DFT results

Ba5Mn3O12Cl [P63/m, hexagonal] by HSE06 -> calculated smallest direct gap 3.60 eV
GeSi2O6 [C2/c, monoclinic] by HSE06 -> calculated smallest direct gap 6.82 eV
PbSb2O6 [P-31m, trigonal] by HSE06 -> calculated smallest direct gap 3.75 eV
AgSbTe [Pnma] by r²SCANh -> calculated smallest direct gap 0.21 eV, mass density 5.95 g cm⁻³, energy above the convex hull of competing phases 15 meV atom⁻¹
NaCdInBr6 [P312] by HSE06 -> calculated smallest direct gap 3.59 eV, calculated Eg^SOC 3.41 eV, calculated direct band gap with SOC 3.47 eV
OsO4 [C2/c, monoclinic] by HSE06 -> calculated smallest direct gap 4.70 eV, calculated Eg^SOC 4.61 eV, calculated direct band gap with SOC 4.69 eV
ZnV2O(PO4)2 [Pnma] by HSE06 -> calculated smallest direct gap 2.56 eV
Na3Co(AsO4)(CO3) [P21, monoclinic] by HSE06 -> calculated smallest direct gap 4.59 eV
KCaAlTe3 [Cmcm, orthorhombic] by HSE06 -> calculated smallest direct gap 1.98 eV, calculated Eg^SOC 1.82 eV, calculated direct band gap with SOC 1.82 eV
C14H16CdN2O6 [P21/c, monoclinic] by HSE06 -> calculated smallest direct gap 4.85 eV, calculated Eg^SOC 4.84 eV
δ-Tm2S3 [P21/m] by HSE06 (remark: 4f levels left out) -> calculated smallest direct gap 2.30 eV
CdZn(NH2)F3 [Pmn21] by HSE06 -> calculated smallest direct gap 4.63 eV, mass density 3.94 g cm⁻³
Mg4Te3Se [R3m] by HSE06 -> calculated smallest direct gap 2.84 eV, calculated Eg^SOC 2.55 eV, calculated direct band gap with SOC 2.55 eV
YPSe2S2 [P-1, triclinic] by HSE06 -> calculated smallest direct gap 2.51 eV, calculated Eg^SOC 2.43 eV
LiClO4 [Pnma, orthorhombic] by HSEsol -> calculated smallest direct gap 8.60 eV
Cs2FeSnBr6 [Immm, orthorhombic] by r²SCAN+U+rVV10 -> calculated smallest direct gap 2.28 eV, calculated Eg^SOC 2.07 eV
K3CoBr5 [I4/mcm, tetragonal] by HSE06 -> calculated smallest direct gap 3.85 eV
BeMnF6 [P21/m, monoclinic] by r2SCAN -> calculated smallest direct gap 2.71 eV
TlMn(CO3)2 [P-1] by HSE06 -> calculated smallest direct gap 2.69 eV, calculated Eg^SOC 2.69 eV
Ba3Fe2WO9 [P63mc] by HSE06 -> calculated smallest direct gap 3.58 eV, calculated Eg^SOC 3.55 eV
Be3Mn4Si3O12S [P-43n] by optB88-vdW -> calculated smallest direct gap 2.53 eV
Rb2LiRh3F12 [R-3m, rhombohedral] by r2SCAN -> calculated smallest direct gap 1.72 eV
C14H10Cl2N2 [P21/c] by HSE06 -> calculated smallest direct gap 3.21 eV, calculated Eg^SOC 3.05 eV
Mn7SiO12 [I41/acd] by HSEsol -> calculated smallest direct gap 1.85 eV
RbBiS2 [R3m, rhombohedral] by HSE06 -> calculated smallest direct gap 2.37 eV, calculated Eg^SOC 1.50 eV, calculated direct band gap with SOC 1.84 eV; vs measured: RbBiS2 (R-3m): band gap = 1.36 eV (300 K, thermal gap)
Tl3UPu3Te8 [R-3m, rhombohedral] by HSE06 -> calculated smallest direct gap 1.24 eV
C3H4KN7O [P21, monoclinic] by HSE06 -> calculated smallest direct gap 5.34 eV, calculated Eg^SOC 5.26 eV
CsCeIn2Cl6 [R3, rhombohedral] by HSE06 -> calculated smallest direct gap 4.34 eV
InSI [Pnma, orthorhombic] by HSE06 -> calculated smallest direct gap 2.20 eV
HoMnO3 [P63cm] by BEEF-vdW (remark: 4f levels left out) -> calculated smallest direct gap 0.64 eV; vs measured: optical gap = 1.35 eV (powder, absorption edge)
NbVO4 [P21212, orthorhombic] by r²SCANh -> calculated smallest direct gap 1.25 eV, mass density 5.28 g cm⁻³, energy above the convex hull of competing phases 45 meV atom⁻¹
BaSrHfSnO6 [F-43m, cubic] by HSE06 -> calculated smallest direct gap 5.91 eV